Simulation summary

When SrCd4Sn2 (Cmmm) is calculated with r2SCAN, the density ρ is 6.99 g/cc, the energy relative to competing phases is 35 meV/atom, the crystal binding energy relative to isolated atoms is 2.05 eV atom⁻¹ and the D(EF) is 0.25 per eV per atom.
We ran r2SCAN+U on manganese chromate (MnCrO4) (Cmcm) and found that its C11 is 189 GPa, its C12 is 46.9 GPa, its C13 is 54.6 GPa, its C22 is 92.6 GPa, its C23 is 22.9 GPa and its C33 is 90.9 GPa.
When Ca4Au3Ga (Pmm2) is calculated with r2SCAN, the N(EF) including spin-orbit coupling is 0.62 per eV per atom.
We ran HSE06 on Re2BrCl8 (C2/m) and found that its magnitude of the largest Re magnetic moment within atomic spheres is 0.99 μ_B.
When RbTlGa2Cl8 (R-3) is calculated with r2SCAN+rVV10, the occupied Ga 4s band center relative to the valence band maximum is -7.59 eV, the 4p orbital population per Ga atom (occupied states) is 1.5, the 3p orbital population per Cl atom (occupied states) is 5.4 and the occupied Cl 3p band center relative to the valence band maximum is -1.33 eV.
When cadmium pyroniobate (Cd2Nb2O7) (C2/m) is calculated with HSE06+BSE, the binding energy Eb of the lowest-energy direct exciton is 0.733 eV, the E_opt (first bright exciton) is 4.089 eV, the onset energy of strong light absorption (abs. coeff. 10/μm) is 4.066 eV, the reflectivity at 589 nm is 13.18 % and the index of refraction at 589 nm is 2.140.
When Na2TlNpBr6 (R3) is calculated with r2SCAN+U, the magnetic polarization J is 0.14 T.
We ran r2SCAN on CaCu2P2 (P4/nmm) and found that its volume-specific absorption cross-section σ_abs/V of a small sphere in H₂O (400–700 nm) is 15 μm²/μm³ and its volume-specific absorption cross-section σ_abs/V of a small sphere in H₂O (700–1350 nm) is 7.6 μm²/μm³.
We ran r2SCAN on Ti5NiZn4 (P4/mmm) and found that its 3d orbital population per Ti atom (occupied states) is 3.1, its Ti 3d-band center vs. EF (occupied states) is -1.56 eV, its 3d orbital population per Ni atom (occupied states) is 8.8, its Ni 3d-band center vs. EF (occupied states) is -2.51 eV, its 3d orbital population per Zn atom (occupied states) is 9.9 and its Zn 3d-band center vs. EF (occupied states) is -7.25 eV.
When the Al0.25Ga0.75As0.5P0.5–germanium heterointerface grown on Ge(110) is calculated with HSE06+SOC, the Ev(first layer) - Ev(second layer) is -0.913 eV, the calculated Eg(first layer) is 1.917 eV and the calculated Eg(second layer) is 0.716 eV.
We ran TM on Hf2I5Br (Amm2) and found that its calculated E_gap is 0.0 eV.
We ran r2SCAN on Ba6Pd2Ag (P-31m) and found that its electron population outside the atomic regions per formula unit is 0.03.
When interstitial S in MgBeSn2P4 (I-4) is calculated with r2SCAN, against HSE06's band edges, the defect donor level below the conduction band edge is 1.76 eV and the depth of the defect's deepest level from the nearer band edge is 0.12 eV.
We ran r2SCAN on Li4RhO4 (P-1) and found that its average electron effective mass is 2.20 mₑ.
We ran r2SCAN on Sc4CNS2 (P2/m) and found that its C11 is 277 GPa, its C12 is 76.0 GPa, its C13 is 72.8 GPa, its C22 is 277 GPa, its C23 is 73.7 GPa and its C33 is 265 GPa.
When n-type conduction in In7GaP8 (F-43m) is calculated with HSE06+SOC, the maximum power factor per unit relaxation time (PF/τ) at 300 K is 1.2 ×10¹⁰ W/(m K² s), the maximum power factor per unit relaxation time (PF/τ) at 600 K is 3.3 ×10¹⁰ W/(m K² s) and the maximum power factor per unit relaxation time (PF/τ) at 900 K is 7.0 ×10¹⁰ W/(m K² s).
We ran r2SCAN+rVV10 with HSE06 band edges on Se on Cd's site in Cd3SeS2 (Fdd2) (site 16b at 0.01 0.08 0.5) and found that its E(2+/+) - E_VBM is 0.33 eV, its E_CBM - E(2+/+) is 1.56 eV, its E(+/0) - E_VBM is 0.64 eV, its E_CBM - E(+/0) is 1.25 eV, its E(0/−) - E_VBM is 1.75 eV and its E_CBM - E(0/−) is 0.14 eV.
We ran r2SCAN+rVV10 with HSE06 band edges on P6322 nickel nitride (10-11) on top of R-3m magnesium cyanamide (11-20) (remark: this method failed a lab check: a barrier's change between two metals on one substrate) and found that its n-type barrier height is 2.77 eV and its p-type barrier height is 2.25 eV.
We ran r2SCAN on barium disilicide (BaSi2) (P4332) and found that its dE_g/dP is -9.2 meV/GPa, its calculated dE_g/d ln V is 0.52 eV, its calculated change in the smallest direct energy gap per unit volumetric strain is 0.52 eV and its bulk modulus (K) is 57.0 GPa. Measurements on BaSi2 (Pnma) find a bulk modulus of 27.94 GPa (powder, high-pressure X-ray diffraction).
We ran r2SCAN on Y4Rh3Cu (P4/mmm) and found that its optical reflectivity R at 450 nm is 38 %, its optical reflectivity R at 550 nm is 41 %, its optical reflectivity R at 633 nm is 52 % and its optical reflectivity R at 650 nm is 55 %.
When electrons in Ba2Ti3O8 (C2/m) is calculated with r2SCAN+SOC, the maximum power factor per unit relaxation time (PF/τ) at 300 K is 13 ×10¹⁰ W/(m K² s), the maximum power factor per unit relaxation time (PF/τ) at 600 K is 21 ×10¹⁰ W/(m K² s) and the maximum power factor per unit relaxation time (PF/τ) at 900 K is 25 ×10¹⁰ W/(m K² s).
When LaSn2Te4 (Cmcm) is calculated with r2SCAN+rVV10, the absorptive part of the interband relative permittivity at 0.5 eV is 10, the absorptive part of the interband relative permittivity at 0.75 eV is 4.0, the absorptive part of the interband relative permittivity at 1 eV is 2.5, the absorptive part of the interband relative permittivity at 1.25 eV is 4.6, the absorptive part of the interband relative permittivity at 1.5 eV is 6.7 and the absorptive part of the interband relative permittivity at 2 eV is 20.
We ran r2SCAN on Ti4N5 (I4/m) and found that its shear modulus of elasticity is 168 GPa and its Young's modulus of elasticity is 408 GPa.
We ran r2SCAN on Cd4SeF6 (R-3m) and found that its mean Bader atomic volume of cadmium is 14.7 Å3, its mean Bader atomic volume of selenium is 26.4 Å3 and its mean Bader atomic volume of fluorine is 13.0 Å3.